Within PET-OMAD-S+D3(BJ) (machine-learned potential), GaAlTeS (P3m1) (-0.8% biaxial strain in the (0001) plane) is found to have a mean atomic volume of 23.7 Å3/atom. Zr3MnSi2 (Pnma) was studied in DFT-r2SCAN, where its Zr 4d partial density of states at the Fermi level per eV per Zr atom equals 0.70, its Mn 3d partial density of states at the Fermi level per eV per Mn atom equals 0.71 and its Si 3p partial density of states at the Fermi level per eV per Si atom equals 0.14. Sr₂Pd₃AuSi₄ (P4̄m2, No. 115) was studied in DFT-r2SCAN, where its average QTAIM atomic volume of Sr equals 17.2 Å3, its average QTAIM atomic volume of Pd equals 20.3 Å3, its average QTAIM atomic volume of Au equals 23.1 Å3 and its average QTAIM atomic volume of Si equals 17.3 Å3. Within DFT-r2SCAN, RhAgZn₂ (P4/mmm, No. 123) is found to have a mean net atomic charge of Rh from Bader analysis of -0.53 e, a mean net atomic charge of Ag from Bader analysis of -0.23 e and a mean net atomic charge of Zn from Bader analysis of 0.38 e. Within r2SCAN+rVV10, KNbOBr₂Cl₂ (C2, No. 5) is found to have a size of the Nb NMR quadrupolar coupling CQ of 103 MHz, a maximum niobium nuclear quadrupole resonance (NQR) frequency of 17.0 MHz, a main component Vzz of the EFG tensor at O of -1.80 ×10²¹ V/m², an EFG asymmetry (O) of 0.52, a size of the O NMR quadrupolar coupling CQ of 1.12 MHz and a maximum oxygen nuclear quadrupole resonance (NQR) frequency of 0.319 MHz. Cu₃AgZn₄ (P4/mmm, No. 123) was studied in DFT-r2SCAN, where its ΔHf equals -0.06 eV per atom. Within DFT-PBEsol, SrH₂PbO₂BrCl (Cm, No. 8) (+3% uniaxial strain along [100], other dimensions held) is found to have a lowest q = 0 optical phonon frequency ν_opt (minus sign if imaginary) of 44.57 cm⁻¹, an average high-frequency dielectric constant of 3.860 and a directionally averaged long-wavelength refractive index of 1.965. Within DFT-PBEsol, Hf₄AlC₂As (P6̄m2, No. 187) is found to have a mean atomic volume of 15.9 Å3/atom. Pt3In (R-3m) was studied in DFT-HSE06, where its mean density of states in a window of roughly ±0.4 eV centred on EF equals 0.555 states/eV per atom. TiZnInGa (Pmmm, No. 47) was studied in DFT-r2SCAN, where its mean atomic volume equals 16.7 Å3/atom. Within HSE06 with spin–orbit coupling, La₃Ge₃Cl₂ (C2/m, No. 12) is found to have an undoped electrical conductivity over relaxation time along the best-conducting direction at room temperature of 200 ×10¹⁸ per Ω m s, an undoped electrical conductivity over relaxation time along the best-conducting direction at 600 K of 200 ×10¹⁸ per Ω m s, an undoped electrical conductivity over relaxation time along the best-conducting direction at 900 K of 200 ×10¹⁸ per Ω m s, an electrical conductivity divided by relaxation time (undoped, second-best conducting axis, 300 K) of 49 ×10¹⁸ per Ω m s, an electrical conductivity divided by relaxation time (undoped, second-best conducting axis, 600 K) of 48 ×10¹⁸ per Ω m s and an electrical conductivity divided by relaxation time (undoped, second-best conducting axis, 900 K) of 48 ×10¹⁸ per Ω m s. Experimentally, ZrNi5 (F-43m) has a formation enthalpy of -210 kJ/mol. Within revPBE+D3, AuBe5-type ZrNi₅ is found to have a ΔHf of -0.33 eV per atom. Within DFT-r2SCAN, BaZrAs₂ (P6₃/mmc, No. 194) is found to have a mass per unit volume of 5.860 g cm⁻³, an average distance from each atom to its closest neighbor of 2.901 Å, a unit-cell parameter a of 4.088 Å, a lattice parameter c of 14.82 Å and a ⟨dNN⟩ (Zr site, 6-fold coordination) of 2.787 Å. Within DFT-r2SCAN, Zn₃BeS₄ (R3m, No. 160) is found to have a calculated energy gap of 3.17 eV. Within r2SCAN+rVV10, CsTlHgSe₂ (P2/c, No. 13) is found to have a main component Vzz of the EFG tensor at Cs of -2.81 ×10²¹ V/m², an EFG asymmetry (Cs) of 0.93, a size of the Cs NMR quadrupolar coupling CQ of 0.233 MHz, a maximum cesium nuclear quadrupole resonance (NQR) frequency of 0.045 MHz, a main component Vzz of the EFG tensor at Tl of 25.6 ×10²¹ V/m² and an EFG asymmetry (Tl) of 0.41. Within r2SCAN with HSE06 band edges, the Vac(Be) defect in HgBeS₂ (I4̄2d, No. 122) (remark: further charges may be stable) is found to have a (4+/2+) CTL above the VBM of 0.12 eV, a (4+/2+) CTL below the CBM of 2.37 eV, a (2+/0) CTL above the VBM of 0.79 eV, a (2+/0) CTL below the CBM of 1.71 eV, a (0/2-) CTL above the VBM of 0.96 eV and a (0/2-) CTL below the CBM of 1.54 eV.